First-principles data

Sr6Ca2N4Se [R3m] by r2SCAN (remark: doubtful) => hole mass (harmonic mean over directions) 0.862 m_e
Mg₂Ni₂Al intermetallic [Immm], shear strain of +6.75% between the [001] and [100] directions by PBEsol+DMFT => theoretical band gap 0.00 eV
Mg3TaPt4 [P4/mmm] by r2SCAN => states at the Fermi level 0.35 per eV per atom
magnesium cadmium zinc oxide (MgCdZn₂O₄) [R3m] by PET-MAD-S 1.6 (machine-learned potential) => shear modulus (Hill average) 32.25 GPa, Young's modulus (Hill average) 89.22 GPa, elastic constant C11 182.9 GPa, elastic constant C12 96.62 GPa, elastic constant C13 89.76 GPa, elastic constant C33 232.1 GPa
Cu₂MgSiS₄ [Pmn2₁], missing copper atom (V_Cu) by HSE06 => transition level above valence band (0/-1) 0.21 eV, transition level below conduction band (0/-1) 2.85 eV
AgPSe₃F₆ [C2/m], electron transport by HSE06 with spin–orbit coupling => Seebeck coefficient at 600 K (doping 1e+18 per cm³) -684 μV/K, Seebeck coefficient at 600 K (doping 1e+19 per cm³) -486 μV/K, Seebeck coefficient at 600 K (doping 1e+20 per cm³) -290 μV/K, Seebeck coefficient at 600 K (doping 1e+21 per cm³) -106 μV/K
TiNb₂Rh₉ intermetallic [P4/mmm] by r2SCAN => nearest neighbours (Nb–Rh) 2.71 Å, nearest neighbours (Rh–Rh) 2.71 Å, nearest neighbours (Ti–Rh) 2.71 Å
cobalt boride (Co₂B) [Cmcm] by r2SCAN (remark: the magnetic order is undecided) => largest atomic moment 1.85 μB, magnetisation 1.17 T, size of the spin polarisation at Fermi level 47 %, lead of parallel spins over the best other order 3 meV per magnetic atom [observed: Co2B (Al2Cu type, I4/mcm): saturation moment per atom = 0.507 μB (bulk magnetic measurements); Co2B (tetragonal CuAl2-type, I4/mcm): ordered moment = 0.8 μB (for Co)]